First-principles data

Calculations on Ba<sub>3</sub>Ag<sub>2</sub>Zn<sub>4</sub> (C2/m, monoclinic) with r²SCAN yield a ρλ along the worst axis of 20.6 ×10⁻¹⁶ Ω m².
With r²SCAN, we obtain for MgInAlO<sub>4</sub> (P4<sub>1</sub>22, tetragonal) (T/K = 600) a force from third-order IFCs as % of that from second-order IFCs at classical thermal displacements of 20, a percentage contribution of four-phonon processes to the scattering of heat-carrying phonons of 5 and a percentage contribution of tunneling to thermal conductivity of 11.
Calculations on Ca<sub>2</sub>GaIrO<sub>6</sub> (P2<sub>1</sub>/c, monoclinic) with r²SCAN yield a maximum magnetic moment on an individual atom of 0.78 μ_B, a net magnetization of 0.00 T and an energy by which FM order is favored over the best competing order of -16 meV per magnetic atom.
With r²SCAN, we obtain for Pb<sub>4</sub>MnSb<sub>6</sub>S<sub>14</sub> (P2<sub>1</sub>/c, monoclinic) a bulk/shear modulus ratio of 2.13, a v<sub>l</sub> of 2.92 km/s, a shear sound velocity of 1.57 km/s, an average sound velocity of 1.75 km/s, a θ<sub>D</sub> of 178 K and a minimum lattice contribution to the thermal conductivity of 0.39 W/(m K).
With r²SCAN, we obtain for ZrTaRu<sub>2</sub> (P4/mmm, tetragonal) an intraband plasma frequency of 5.21 eV, a √⟨v_F²⟩ of 4.78 ×10⁵ m/s, a product of resistivity and mean free path of 9.64 ×10⁻¹⁶ Ω m², a minimum plasma energy ħω_p of 5.15 eV, a maximum plasma energy ħω_p of 5.34 eV and a ρ × λ (best axis) of 9.62 ×10⁻¹⁶ Ω m².
With r²SCAN, we obtain for FeRh<sub>6</sub>Ir (Fm-3m, cubic) a distance between the nearest iron and rhodium atoms of 2.68 angstrom and a distance between the nearest rhodium and iridium atoms of 2.68 angstrom.
With r²SCAN, we obtain for HfZrRh6 (P4/mmm) a ρλ along the worst axis of 8.61 ×10⁻¹⁶ Ω m².
With DFT (HSE06), we obtain for copper(II) metavanadate (CuV<sub>2</sub>O<sub>6</sub>) (P-1, triclinic) a HSE06 generalized Kohn–Sham gap underlying the G₀W₀ calculation of 3.46 eV.
With r²SCAN, we obtain for YMg<sub>5</sub>Rh<sub>6</sub> (Cmmm, orthorhombic) a distance between the nearest magnesium and rhodium atoms of 2.67 angstrom and a distance between the nearest yttrium and rhodium atoms of 2.77 angstrom.
With r²SCAN+U+rVV10, we obtain for Cs<sub>2</sub>TlCrBr<sub>6</sub> (Fm-3m, cubic) an average Cs Bader charge of 0.87 e, an average Tl Bader charge of 0.71 e, an average Cr Bader charge of 1.48 e and an average Br Bader charge of -0.66 e.
With r²SCAN+U, we obtain for CrP<sub>2</sub>O<sub>7</sub> (C2/c, monoclinic) a net magnetization of 0.20 T.
Calculations on vanadium trioxide (V<sub>2</sub>O<sub>3</sub>) (C2/c, monoclinic) with r²SCAN+U yield a theoretical minimum direct energy gap of 0.87 eV. Experiment gives V2O3 (C2/c) a band gap of 0.6 eV (at an unstated temperature).
Calculations on AgZnNiF<sub>6</sub> (C2/c, monoclinic) with r²SCAN+U yield a Curie point of 68 K, a mean-field estimate of the ordering temperature of 152 K, a Curie–Weiss temperature of -132 K, a spin-wave bandwidth of 86 meV, a spin-wave exchange stiffness D of 135 meV Å² and an exchange stiffness A of 0.48 pJ/m.
Calculations on SrSc<sub>4</sub>S<sub>6</sub> (Cmcm, orthorhombic) with r²SCAN yield a volume-normalized absorption cross section of a small nanosphere in water (400–700 nm) of 5.3 μm²/μm³ and a volume-normalized absorption cross section of a small nanosphere in water (700–1350 nm) of 20 μm²/μm³.
With r²SCAN + spin-orbit coupling, we obtain for AgP<sub>15</sub> (P-1, triclinic) (remark: The undoped crystal's own electrons and holes change the coefficient by 10 μV/K or more up to 10¹⁸ per cm³ at 900 K, and the second set's often at heavier doping and lower temperature too. Those values hang on the gap, and on giving electrons and holes the same relaxation time. r2SCAN usually makes a gap too narrow. HSE06 gives these bands a gap of 1.64 eV) a thermoelectric power of the undoped crystal along its lowest-resistivity direction at 600 K of 432 μV K⁻¹, a thermoelectric power of the undoped crystal along its lowest-resistivity direction at 900 K of 275 μV K⁻¹, a thermopower S at 600 K (undoped, direction of second-highest electrical conductivity) of 245 μV K⁻¹, a thermopower S at 900 K (undoped, direction of second-highest electrical conductivity) of 176 μV K⁻¹, an intrinsic S at T = 600 K along the principal axis with the smallest σ of -973 μV K⁻¹ and an intrinsic S at T = 900 K along the principal axis with the smallest σ of -622 μV K⁻¹.
Calculations on the AlInAs<sub>2</sub>(100) [zincblende (110)]/PbS(100) interface, lattice match 4 with r²SCAN+rVV10 yield an ideal work of separation of 0.444 J/m², a closest atomic contact across the interface of 2.30 angstrom and a dipole potential step across the interface of 1.07 eV.
With GGA-PBEsol, we obtain for barium monoxide (BaO) (P6<sub>3</sub>mc, hexagonal) a volume of 24 Å³/atom.
With HSE06+BSE, we obtain for Si<sub>2</sub>S<sub>3</sub>O (C2, monoclinic) (+3% biaxial strain parallel to (010), zero out-of-plane strain) a binding energy E<sub>b</sub> of the lowest-energy direct exciton of 0.614 eV, a lowest dipole-allowed exciton energy of 3.864 eV and a refractive index n at 589 nm with electron-hole interaction of 2.254.
Calculations on Mg<sub>2</sub>Ga<sub>2</sub>O<sub>5</sub> (Ima2, orthorhombic) with r²SCAN+rVV10 yield a splitting between the lowest and next conduction bands at the conduction band minimum of 3.73 eV, a smallest separation ΔE<sub>min</sub> to the next band for near-edge hole states of 0.52 eV, a minimum eigenvalue of the hole effective-mass tensor of 0.39 mₑ, an energy separation between the VBM and the opposite-spin valence band edge of 0.00 eV and an energy separation between the highest and second-highest valence bands at the VBM k-point of 0.60 eV.
Calculations on TiPtGa<sub>2</sub> (Cmcm, orthorhombic) with r²SCAN yield a titanium electric field gradient (V<sub>zz</sub>) of 1.46 ×10²¹ V/m², a η of the EFG at Ti of 0.08, an absolute value of the nuclear quadrupole coupling constant of titanium of 8.73 MHz, a highest nuclear quadrupole resonance frequency of titanium of 1.87 MHz, a gallium electric field gradient (V<sub>zz</sub>) of 2.60 ×10²¹ V/m² and a η of the EFG at Ga of 0.73.
Calculations on Hf<sub>2</sub>ZnN (R-3m, rhombohedral) with WC yield a theoretical electronic band gap of 0.0 eV.
With Boltzmann equation in PET-MAD, on a structure that the potential relaxed and DFT didn't, we obtain for Tl<sub>2</sub>Cu<sub>2</sub>SnSe<sub>4</sub> (Ibam, orthorhombic) (temperature: 300) a mode-averaged relative phonon linewidth ⟨Γ/ω⟩ (MLFF + BTE, 300 K) of 34.27 %.
Calculations on Tl<sub>2</sub>SrSnCl<sub>6</sub> (R3, rhombohedral) with r²SCAN+rVV10 yield a convex hull distance ΔE<sub>hull</sub> of 69 meV atom⁻¹, a crystal binding energy relative to isolated atoms of 3.47 eV per atom, a theoretical density of 4.38 g/cm3 and a SOC-corrected formation energy of -1.635 eV per atom.
Calculations on S vacancy in Ag2BeSiS4 (I-4) with r²SCAN with HSE06 band edges (remark: further charges may be stable) yield a number of singly occupied orbitals in the +2 charge state of 0.00, a number of singly occupied orbitals in the 0 charge state of 0.00, a number of singly occupied orbitals in the -1 charge state of 1 and a number of singly occupied orbitals in the -2 charge state of 0.00.